compound	space group	case	method	V/N [Å³/atom]	observed
NiCo2Ge2	R3m, no. 160	-	r2SCAN	11.8	-
TcO3Cl	P21/c	-	r2SCAN+rVV10	17.9	-
Ga4P2AsSb	P3m1, no. 156	[1-100] axis strained uniaxially by -2%	CAM-B3LYP	22.7	-
Ni3SiGe3	Cm	-	PET-OMat-S (machine-learned potential)	14.3	-
NiAs-type BiRh	P63/mmc, no. 194	-	r2SCAN+rVV10	20.7	volume = 20.55 Å³/atom (diffraction)
NiCs2Sb2	Cmcm, no. 63	-	r2SCAN+rVV10	36.5	-
ScSbIn2O6	R3	-	r2SCAN	13.1	-
YbNiAl2	Cmcm	-	r2SCAN	17.6	volume = 17.04 Å³/atom (293 K, diffraction)
Ir3MgLa2P4	P-4m2, no. 115	-	r2SCAN	17.7	-
Hg2Cd3Se5	R3m, no. 160	+0.5% isotropic strain within the (10-10) plane	PET-OMat-S (machine-learned potential)	30.4	-
low cristobalite (silica)	-	[001] axis strained uniaxially by +2%	r2SCAN-L	14.2	unstrained SiO2 (P41212): volume = 14.35 Å³/atom (diffraction)
Bi2Te2Se0.267S0.733	R-3m	random alloy	r2SCAN+rVV10	32.2	-